Formula  Symmetry  Case  Method  Remark  Result  measured
Mn(SeO3)2  P21/c  -  hybrid DFT (HSE06)  -  computed least direct gap 3.50 eV  -
HgO  P3$_2$21  p-type conduction  r2SCAN with spin–orbit coupling  -  Seebeck coefficient at 600 K (doping 1e+18 per cm³) 776 μV/K; Seebeck coefficient at 600 K (doping 1e+19 per cm³) 578 μV/K; Seebeck coefficient at 600 K (doping 1e+20 per cm³) 381 μV/K; Seebeck coefficient at 600 K (doping 1e+21 per cm³) 192 μV/K  -
AgReF$_6$  R-3  -  DFT (r2SCAN)  -  density of states within about 0.4 eV of the Fermi level 0.327 states/eV per atom; spin polarisation near the Fermi level 99.84 %; largest spin moment on one atom 1.123 μB  -
Cu$_2$B$_2$SeS$_3$  C2  at 300 K  DFT (r2SCAN)  -  frequency below which heat is carried in 100 nm grains (50%) 67 cm-1; frequency below which heat is carried in 100 nm grains (90%) 203 cm-1  -
Ca6NiGe5  P21/m  -  DFT (PBEsol)  -  volume 23.9 Å³ per atom  -
Ag2Ta4O11  R-3c  -  DFT (r2SCAN)  -  computed band gap 2.89 eV  band gap 3.9 eV (powder)
CuCsBr$_3$  C222$_1$  -  r2SCAN+rVV10 shifted to the HSE06 gap  -  refractive index at 589 nm (along a) 3.13; refractive index at 589 nm (along b) 3.47; refractive index at 589 nm (along c) 3.51  -
AgGdSi  P-62m  -  MACE-MPA-0 (machine-learned potential)  without LO-TO splitting  highest zone-center phonon frequency 259 cm⁻¹  -
Ni2ZrTiO6  R3  -  DFT (PBEsol)  -  net magnetic moment 0.40 μB per atom  -
ScRu2B3  Cmcm  -  DFT (r2SCAN)  -  mean Bader charge (Sc) 1.63 e; mean Bader charge (Ru) -0.23 e; mean Bader charge (B) -0.39 e  -
MgNi2O4  I41/a  (110) surface, ending in half a plane of Mg over O, from the bulk band edges  DFT (r2SCAN)  -  surface electron affinity 4.85 eV  -
Zn$_2$RuSc$_2$  I4/mmm  -  DFT (r2SCAN)  -  volume 16.9 Å³ per atom  -
ZrHfBa$_2$O$_6$  Fm-3m  at 600 K  DFT (r2SCAN)  -  frequency below which heat is carried in 100 nm grains (50%) 129 cm-1; frequency below which heat is carried in 100 nm grains (90%) 319 cm-1  -
RaBrF  P4/nmm  -  hybrid DFT (HSE06)  -  computed band gap 6.13 eV  -
Pd$_2$Ta$_3$  I4/mmm  +2% biaxial strain in the (001) plane  r2SCAN-L  doubtful  energy relative to the unstrained cell 10.64 meV/atom  -
chromatite (CrCaO$_4$)  -  at 300 K  DFT (r2SCAN)  -  frequency below which heat is carried in 100 nm grains (50%) 84 cm-1; frequency below which heat is carried in 100 nm grains (90%) 201 cm-1  -